Computed values

| Crystal | Symmetry | System | Method | Remark | Result | measured |
|---|---|---|---|---|---|---|
| KNb4O5F | P4/mmm | - | DFT-r2SCAN | - | reflectance (λ = 450 nm) 23 %; reflectance (λ = 550 nm) 46 %; reflectance (λ = 633 nm) 41 %; reflectance (λ = 650 nm) 41 % | - |
| Ag3ICl2Br6 | C2/m, no. 12 | - | HISS+SOC | - | calculated energy gap 1.67 eV | - |
| Co2Cu5Ni5 | C2/m, no. 12 | - | SevenNet-0 (machine-learned potential) | - | average volume per atom 11.3 A^3/atom | - |
| Ba2La2ZnW2O12 | R-3, no. 148 | - | DFT-HSE06 | - | calculated energy gap 4.75 eV | band gap 3.75 eV (powder, diffuse reflectance) |
| TaGaAl2 | I4/mmm | - | DFT-r2SCAN | - | Ta-5d N(E_F) per eV per Ta atom 0.38; Ga-4s N(E_F) per eV per Ga atom 0.001; Ga-4p N(E_F) per eV per Ga atom 0.058; Al-3p N(E_F) per eV per Al atom 0.018 | - |
| GeSi2 | P2/m | - | DFT-PBEsol | - | calculated widest DOS gap near the Fermi level E_F 0.424 eV; calculated E_LUMO − E_HOMO 0.424 eV | - |
| MgFeSiO4 | Pnma | - | r2SCAN+U | - | rms displacement of Mg along the a axis at 298 K 0.087 Å; RMS atomic displacement (Mg, b axis, 298 K) 0.070 Å; u_rms of Mg along c at 298 K 0.069 Å; rms displacement of Fe along the a axis at 298 K 0.069 Å; RMS atomic displacement (Fe, b axis, 298 K) 0.072 Å; u_rms of Fe along c at 298 K 0.076 Å | - |
| Tl2AgBr3Cl | Amm2 | - | r2SCAN+rVV10 | - | E_f -0.72 eV per atom | - |
| quadruple perovskite CaCu3Fe4O12 | Im-3, no. 204 | - | r2SCAN+U | metallic, and in good metals electrons carry most of the heat | B/G 2.09; longitudinal sound velocity v_L 7.78 km/s; transverse wave speed c_T 4.21 km/s; Debye sound velocity v_D 4.69 km/s; T_D 651 K; minimum lattice contribution to the thermal conductivity 2.0 W/(m·K) | - |
| RbTlPuSe3 | P2_1/m, no. 11 | - | DFT-HSE06 | - | calculated direct gap E_g^dir 0.91 eV | - |
| NdCoGe3 | I4mm | (001) surface, ending in Ge over Nd | DFT-r2SCAN | - | electron work function 4.57 eV | - |
| FeNi4Pt3 | Immm, no. 71 | - | DFT-r2SCAN | - | E_f -0.18 eV per atom | - |
| Tl2ZnFeF6 | Immm, no. 71 | - | r2SCAN+U | - | ΔE_hull 0.0 meV atom⁻¹; density ρ 7.47 g cm⁻³; ΔH_f (incl. SOC) -2.298 eV per atom | - |
| Y2ScCu3 | P4/mmm, no. 123 | - | DFT-r2SCAN | - | E_f -0.23 eV per atom | - |
| Ru2HfIn | P4/mmm, no. 123 | - | DFT-r2SCAN | - | wavelength of the dip in reflectivity 430 nm; reflectance at the dip 44 % | - |
| Ti4RuCu | P4/mmm, no. 123 | - | DFT-HSE06 | - | second-order elastic constant C33 189.3 GPa; second-order elastic constant C44 85.27 GPa; ν (Hill average) 0.281; longitudinal sound velocity v_l (polycrystalline) 6.266 km/s; polycrystalline shear wave velocity 3.458 km/s; Debye temperature from elastic constants 462.5 K | - |
| ScTi6Ge4 | R-3m, no. 166 | - | DFT-r2SCAN | - | Sc-site V_zz -3.66 ×10²¹ V/m²; EFG asymmetry (Sc) 0.00; size of the Sc NMR quadrupolar coupling C_Q 19.5 MHz; highest NQR transition frequency for Sc 4.17 MHz; Ti-site V_zz -3.78 ×10²¹ V/m²; EFG asymmetry (Ti) 0.37 | - |
| Ca3SiO4Br2 | P-1 | - | DFT-HSE06 | - | calculated direct gap E_g^dir 5.75 eV; calculated E_g^SOC 5.70 eV | - |
| ordered TaAs1.5P0.5 | P1, no. 1 | - | DFT-PBEsol | - | mean density of states in a window of roughly ±0.4 eV centred on E_F 0.124 states/eV per atom; highest Γ-point phonon frequency of the simulation cell 365.0 cm⁻¹; ΔE_mix vs. C2/m TaP2 and C2/m TaAs2 8.200 meV atom⁻¹ | - |
| SrCo3(CO3)4 | R3, no. 146 | - | r2SCAN+U | - | upper limit of the phonon spectrum 1597 cm⁻¹; highest long-wavelength LO phonon frequency ω_LO 1594 cm⁻¹; phonon band center 549 cm⁻¹; Debye temperature from the mean lattice vibrational frequency 1053 K; maximum phonon gap width Δω_max 295 cm⁻¹; zero-point energy 102.1 meV atom⁻¹ | - |
| CaHfZrN3 | P3m1 | wavelength: 555, thickness: 200 | DFT-PBEsol | - | polarised reflectance contrast ΔR at 555 nm 3 points | - |
| PdSb2 (100) (Pa-3) on HfN (100) (Fm-3m) | - | - | r2SCAN+rVV10 | - | work of separation per unit area 1.77 J/m^2; minimum distance across the interface d_min 2.88 Å; ΔΦ (film relative to the substrate) 2.58 eV | - |
| PbNi(SeO3)2 | Cmc21 | - | r2SCAN+U | - | heat capacity per unit mass at constant volume and 298 K 0.377 J/g·K | - |
| CuIn2SeS3 | P1 | - | DFT-r2SCAN | - | average volume per atom 24.2 A^3/atom | - |